{"compound": "CaYAuSe3", "space_group": "#11", "method": "HSE06 hybrid DFT", "calculated band gap [eV]": 0.46}
{"compound": "K2MgH4", "space_group": "#139", "system": "Vac_Mg", "method": "r2SCAN with HSE06 band edges", "transition level above valence band (+2/0) [eV]": 1.77, "transition level below conduction band (+2/0) [eV]": 2.74, "transition level above valence band (0/-2) [eV]": 2.96, "transition level below conduction band (0/-2) [eV]": 1.55}
{"compound": "MgFe3Cu2Al4", "space_group": "P4/mmm", "method": "r2SCAN+rVV10", "density [g/cm³]": 5.53, "energy above competing phases [meV/atom]": 53, "cohesive energy [eV/atom]": 4.16, "states at Fermi level [per eV per atom]": 0.37}
{"compound": "Mo(110) coating on corundum-structured In2O3(01−12)", "method": "r2SCAN+rVV10 with HSE06 band edges", "remark": "the interface didn't stay intact", "electron barrier [eV]": -0.88}
{"compound": "LiOH(001) [P4/nmm] grown on RuGe(100) [P213]", "method": "r2SCAN+rVV10", "work of separation [J/m²]": 0.53, "shortest distance across [Å]": 2.26, "interface dipole [eV]": -2.55}
{"compound": "NaHgF4", "space_group": "#12", "method": "r2SCAN meta-GGA", "electron mass (along a) [m_e]": 2.5, "electron mass (along b) [m_e]": 28}
{"compound": "CoMn2O6", "space_group": "#64", "method": "r2SCAN+U+rVV10", "remark": "elastically unstable", "elastic constant (C11) [GPa]": 355, "elastic constant (C12) [GPa]": 77.7, "elastic constant (C13) [GPa]": 25.5, "elastic constant (C22) [GPa]": 353, "elastic constant (C23) [GPa]": 9.8, "elastic constant (C33) [GPa]": 46.1}
{"compound": "helium", "space_group": "#229", "method": "GLLB-SC", "remark": "doubtful", "mean electron effective mass [electron masses]": 1.52}
{"compound": "Al4TiO8", "space_group": "#12", "system": "electrons", "method": "HSE06 + SOC", "Seebeck coefficient at 300 K (doping 1e+18 per cm³) [μV/K]": -696, "Seebeck coefficient at 300 K (doping 1e+19 per cm³) [μV/K]": -497, "Seebeck coefficient at 300 K (doping 1e+20 per cm³) [μV/K]": -298, "Seebeck coefficient at 300 K (doping 1e+21 per cm³) [μV/K]": -94}
{"compound": "ScLiO2", "space_group": "#194", "method": "r2SCAN meta-GGA", "lowest optical phonon at the zone centre (negative if imaginary) [cm⁻¹]": -131.5, "mean electronic relative permittivity": 3.454, "long-wavelength refractive index (mean over directions)": 1.859, "birefringence (extraordinary less ordinary index)": -0.272}
{"compound": "α-CoI2", "space_group": "P-3m1", "method": "r2SCAN+U+rVV10", "vibrational free energy (50 K) [meV/atom]": 17, "vibrational free energy (100 K) [meV/atom]": 10, "vibrational free energy (200 K) [meV/atom]": -20, "vibrational free energy (298 K) [meV/atom]": -62, "vibrational free energy (600 K) [meV/atom]": -234, "vibrational free energy (1000 K) [meV/atom]": -523}
{"compound": "Cd3(PO4)2", "space_group": "P21/c", "lab value": "density = 5.17 g/cm³", "method": "r2SCAN meta-GGA", "energy above hull [meV/atom]": 0.0, "cohesive energy [eV/atom]": 4.56, "density [g/cm³]": 5.05}
{"compound": "Ag3Br4", "space_group": "I41/amd", "method": "r2SCAN+rVV10", "volume [Å³ per atom]": 27.2}
{"compound": "LaAgGa", "space_group": "#12", "method": "r2SCAN meta-GGA", "calculated band gap [eV]": 0.00}
{"compound": "silver dichloride", "space_group": "#12", "method": "r2SCAN+rVV10", "calculated band gap [eV]": 0.42}
{"compound": "BaSmCuS3", "space_group": "#63", "system": "holes", "method": "r2SCAN + SOC", "highest power factor over relaxation time (with a coefficient of at least 100 microvolt per K, 300 K) [×10¹⁰ W/(m K² s)]": 9.3}
{"compound": "NiPuBr6", "space_group": "#12", "method": "r2SCAN+U+rVV10 shifted to the HSE06 gap", "refractive index at 589 nm (along b)": 2.19, "refractive index at 589 nm (at 51° from a)": 2.44, "refractive index at 589 nm (at 33° from c)": 2.68}
{"compound": "Ca2Pd6Zn9", "space_group": "#191", "method": "r2SCAN meta-GGA", "mean Bader charge (Ca) [e]": 1.43, "mean Bader charge (Pd) [e]": -0.71, "mean Bader charge (Zn) [e]": 0.15}
{"compound": "RbZnMnCl5", "space_group": "C2/c", "method": "r2SCAN+U+rVV10", "field gradient Vzz (Rb) [×10²¹ V/m²]": 4.13, "field gradient's asymmetry (Rb)": 0.17, "quadrupole coupling size (Rb) [MHz]": 13.3, "highest NQR line (Rb) [MHz]": 6.70, "field gradient Vzz (Zn) [×10²¹ V/m²]": -1.24, "field gradient's asymmetry (Zn)": 0.65}
{"compound": "wurtzite-stannite CZGS", "space_group": "#31", "lab value": "a = 7.509, b = 6.479, c = 6.192 Å (powder, on the paper's own axes), density = 4.37 g/cm³ (orthorhombic, experimental density)", "method": "r2SCAN meta-GGA", "lattice constant a [Å]": 7.416, "lattice constant b [Å]": 6.478, "lattice constant c [Å]": 6.169, "density [g/cm³]": 4.408, "mean distance to the nearest neighbour [Å]": 2.263, "shortest distance from Cu to its first shell of neighbours [Å]": 2.274}
{"compound": "NiAs-type barium monoxide", "lab value": "BaO (Fm-3m): band gap = 4.2 eV (single crystal)", "method": "evGW0@r2SCAN", "calculated band gap [eV]": 3.94}
{"compound": "NaTl2CrCl6(10-10)", "space_group": "#164", "system": "film thickness 6.0 Å", "method": "r2SCAN+SOC", "surface ionization energy [eV]": 6.51}
{"compound": "PdPtSb6", "space_group": "C2/m", "method": "r2SCAN+rVV10", "field gradient Vzz (Pd) [×10²¹ V/m²]": -0.58, "quadrupole coupling size (Pd) [MHz]": 9.27, "highest NQR line (Pd) [MHz]": 2.70}
{"compound": "Ba2Zn(PO4)2", "space_group": "#12", "method": "r2SCAN meta-GGA", "formation energy [eV per atom]": -2.80}